First-principles data

| Formula | Space group | Case | experiment | Theory | Volume per atom [Å^3/atom] |
|---|---|---|---|---|---|
| tetragonal Ba₂Ag₆As₅ | I4/mmm | - | - | r2SCAN | 22.8 |
| monoclinic HgZn₄S₂Te₃ | Cm | (001)-plane biaxial strain: -2.25% | - | Stillinger-Weber (force field) | 25.3 |
| orthorhombic BaMg₂Zn | Cmcm | - | - | r2SCAN | 29.6 |
| monoclinic Rb₂PbSnCl₆ | P2₁/c | - | - | r2SCAN+rVV10 | 31.9 |
| monoclinic Ti₂Si₂O₇ | C2/m | +2.25% axial strain in the [010] direction | - | PBEsol | 11.0 |
| hexagonal Ca₂TaIr₃ | P6₃/mmc | - | - | r2SCAN | 18.6 |
| cotunnite-type ZrO2 | Pnma | - | ZrO2 (P21/c): volume = 11.74 Å³/atom (diffraction) | PBEsol | 10.0 |
| orthorhombic V₆CrFe₅ | Immm | - | - | r2SCAN | 12.8 |